We ran r2SCAN+rVV10 with HSE06 band edges on an erbium substitutional on barium in Ga2BaSe4 in Cccm, orthorhombic (in the growth limit that most favours this defect) and found that its formation energy at the VBM for charge state +1 is -0.60 eV and its formation energy at the VBM for charge state 0 is 2.15 eV.
When Ga16Ni7Hf6 in Fm-3m, cubic is calculated with r2SCAN, the ρ is 10.12 g/cc, the energy relative to the most stable decomposition products is 42 meV per atom, the energy of cohesion is 4.49 eV per atom and the DOS at E_F is 0.30 per eV per atom.
When Li2Mg2SiTe in R-3m is calculated with r2SCAN, the ρ is 2.74 g/cc, the energy relative to the most stable decomposition products is 63 meV per atom and the energy of cohesion is 2.89 eV per atom.
We ran r2SCAN+U on MoMn2O6 in Cm, monoclinic and found that its modulus of elasticity in shear is 36 GPa and its tensile modulus is 94 GPa.
We ran GAM on sodium carbodiimide in C2/m, monoclinic and found that its lowest zone-center optical phonon frequency (negative if imaginary) is 116.5 cm^-1, its average electronic part of the relative permittivity is 2.595 and its long-wavelength index of refraction (isotropic average) is 1.611.
We ran r2SCAN on OsRb2Cs3O6 in C2/m, monoclinic and found that its T_C is 21 K, its T_MFA is 30 K, its Curie-Weiss temperature θ_CW is 30 K, its bandwidth of spin-wave excitations is 35 meV, its spin-wave exchange stiffness D is 87 meV Å² and its exchange constant A is 0.14 pJ/m.
We ran r2SCAN on Pd6LaSi4 in P-6m2, hexagonal and found that its electrical resistivity at 300 K is 31.0 uOhm cm.
We ran r2SCAN+rVV10 on Au2SrGeS2Se2 in C2, monoclinic and found that its mean atomic volume is 25.2 Å3/atom.
When the (100) face of NiMg3Sc4 in P4/mmm, tetragonal (outermost layer half a plane of Sc, subsurface Mg3Ni) is calculated with r2SCAN, the surface energy per unit area is 1.39 J/m^2.
When Al3Na5F14 in P4/mnc, tetragonal is calculated with PBE+D3, the mean atomic volume is 11.8 Å3/atom. When it is measured, the volume is 11.63 Å³/atom (diffraction).
When BaMnB2O6 in R-3, rhombohedral (calculated at 300 K) is calculated with r2SCAN+U, the frequency at 50% cumulative lattice thermal conductivity is 58 cm^-1 and the frequency at 90% cumulative lattice thermal conductivity is 306 cm^-1.
We ran phonons alone in r2SCAN, at 300 K on scandium monoselenide in P6_3/mmc, hexagonal (spin-orbit: if heavy) and found that its intrinsic (phonon-limited) resistivity ρ_e-ph at room temperature (r²SCAN plus SOC correction, if any) is 34.33 uOhm cm and its electronic mean free path ℓ at room temperature from r²SCAN, with any spin–orbit coupling correction included is 5.1 nm.